DFT results

1. Fe3Ca3As5P in P-1: r2SCAN meta-GGA shear elastic modulus 42 GPa, elastic modulus 103 GPa
2. Cu3GeSe3S in Cm: r2SCAN meta-GGA shear elastic modulus 27.8 GPa, elastic modulus 74.2 GPa, Poisson's ratio 0.34, mass density 5.46 g cm⁻³, bulk modulus −V(∂P/∂V) 75.3 GPa, universal anisotropy index A^U 0.92
3. Co2NbSc in P4/mmm: r2SCAN meta-GGA shear elastic modulus 73.0 GPa, elastic modulus 186 GPa, Poisson's ratio 0.28, mass density 7.01 g cm⁻³, bulk modulus −V(∂P/∂V) 139 GPa, universal anisotropy index A^U 0.03
4. LaKP2S6 in P2_1/c: r2SCAN+rVV10 shear elastic modulus 14 GPa, elastic modulus 37 GPa
5. LiCaN in Pnma: r2SCAN meta-GGA shear elastic modulus 43 GPa, elastic modulus 109 GPa
6. Hg3Eu in P6_3/mmc: r2SCAN meta-GGA shear elastic modulus 13.0 GPa, elastic modulus 35.4 GPa, Poisson's ratio 0.36, mass density 12.1 g cm⁻³, bulk modulus −V(∂P/∂V) 41.7 GPa, universal anisotropy index A^U 0.16
7. HgCr2O4 in Fd-3m: r2SCAN+U shear elastic modulus 51.7 GPa, elastic modulus 141 GPa, Poisson's ratio 0.37, mass density 7.44 g cm⁻³, bulk modulus −V(∂P/∂V) 180 GPa, universal anisotropy index A^U 0.67 [measured: density = 7540 kg/m³ (cubic F)]
8. SnGe2O6 in C2/c: r2SCAN+rVV10 shear elastic modulus 50 GPa, elastic modulus 120 GPa
9. Co6Y2La in P6/mmm: r2SCAN meta-GGA shear elastic modulus 44.0 GPa, elastic modulus 115 GPa, Poisson's ratio 0.31, mass density 6.76 g cm⁻³, bulk modulus −V(∂P/∂V) 96.1 GPa, universal anisotropy index A^U 0.28
10. Sr5Si2Sb in I4/mcm: r2SCAN meta-GGA shear elastic modulus 26.8 GPa, elastic modulus 64.2 GPa, Poisson's ratio 0.20, mass density 3.83 g cm⁻³, bulk modulus −V(∂P/∂V) 35.1 GPa, universal anisotropy index A^U 0.17
11. half-Heusler BiPtY: r2SCAN+rVV10 shear elastic modulus 48 GPa, elastic modulus 124 GPa
12. Au2Pt4NiCo2 in C2/m: r2SCAN meta-GGA shear elastic modulus 56 GPa, elastic modulus 152 GPa
13. Sc3Ir2 in P-3m1: r2SCAN meta-GGA shear elastic modulus 42.6 GPa, elastic modulus 115 GPa, Poisson's ratio 0.35, mass density 8.85 g cm⁻³, bulk modulus −V(∂P/∂V) 127 GPa, universal anisotropy index A^U 0.83
14. VZrCr2O6 in R3: r2SCAN meta-GGA shear elastic modulus 88 GPa, elastic modulus 232 GPa
15. Bi3Sr2 in Immm: r2SCAN+rVV10 shear elastic modulus 19.4 GPa, elastic modulus 50.1 GPa, Poisson's ratio 0.29, mass density 7.60 g cm⁻³, bulk modulus −V(∂P/∂V) 39.3 GPa, universal anisotropy index A^U 1.0
16. GaZn11Sc in C2/m: r2SCAN meta-GGA shear elastic modulus 55.3 GPa, elastic modulus 139 GPa, Poisson's ratio 0.25, mass density 7.15 g cm⁻³, bulk modulus −V(∂P/∂V) 93.9 GPa, universal anisotropy index A^U 0.20
17. bismuthinite (Bi2S3) in Pnma: r2SCAN+rVV10 shear elastic modulus 19.1 GPa, elastic modulus 48.7 GPa, Poisson's ratio 0.28, mass density 6.81 g cm⁻³, bulk modulus −V(∂P/∂V) 33.9 GPa, universal anisotropy index A^U 2.0 [measured: Young's modulus = 41.5 GPa, density = 6.78 g/cm³ (orthorhombic, 298 K), bulk modulus = 36.6 GPa]
18. AuAgF4 in C2/c: r2SCAN+rVV10 shear elastic modulus 12.6 GPa, elastic modulus 34.6 GPa, Poisson's ratio 0.37, mass density 7.79 g cm⁻³, bulk modulus −V(∂P/∂V) 39.1 GPa, universal anisotropy index A^U 3.5
19. Fe2VAl in Fm-3m: r2SCAN meta-GGA shear elastic modulus 164 GPa, elastic modulus 400 GPa, Poisson's ratio 0.22, mass density 6.96 g cm⁻³, bulk modulus −V(∂P/∂V) 239 GPa, universal anisotropy index A^U 0.00
20. V6Fe4Mn3O24 in P-1: r2SCAN+U shear elastic modulus 43.6 GPa, elastic modulus 114 GPa, Poisson's ratio 0.31, mass density 3.80 g cm⁻³, bulk modulus −V(∂P/∂V) 97.5 GPa, universal anisotropy index A^U 0.26
21. Bi3Ag3GeS8 in R-3m: r2SCAN meta-GGA shear elastic modulus 20.8 GPa, elastic modulus 56.1 GPa, Poisson's ratio 0.35, mass density 6.18 g cm⁻³, bulk modulus −V(∂P/∂V) 60.3 GPa, universal anisotropy index A^U 1.0
22. YbRb4I6 in R-3c: r2SCAN+rVV10 shear elastic modulus 7.7 GPa, elastic modulus 19.4 GPa, Poisson's ratio 0.25, mass density 4.32 g cm⁻³, bulk modulus −V(∂P/∂V) 13.2 GPa, universal anisotropy index A^U 0.15
23. CaNbRh in P4/nmm: r2SCAN+rVV10 shear elastic modulus 31.4 GPa, elastic modulus 82.6 GPa, Poisson's ratio 0.31, mass density 6.17 g cm⁻³, bulk modulus −V(∂P/∂V) 72.8 GPa, universal anisotropy index A^U 2.1
24. Ga2PdLu in Cmcm: r2SCAN meta-GGA shear elastic modulus 57 GPa, elastic modulus 147 GPa